- Cl3Pu (space group #176): SOGGA mean atomic volume 23.3 Å^3/atom; vs expt.: volume = 24.99 Å³/atom (diffraction)
- ordered InP0.25As0.75 (space group #31): DFT (r2SCAN) mean atomic volume 27.8 Å^3/atom
- HgPb3Te4 (space group #123), at 8 GPa: PET-MAD-S 1.6 (machine-learned potential) mean atomic volume 29.0 Å^3/atom
- delafossite AgInO2 (space group #166): mBEEF mean atomic volume 15.0 Å^3/atom; vs expt.: volume = 14.63 Å³/atom (diffraction)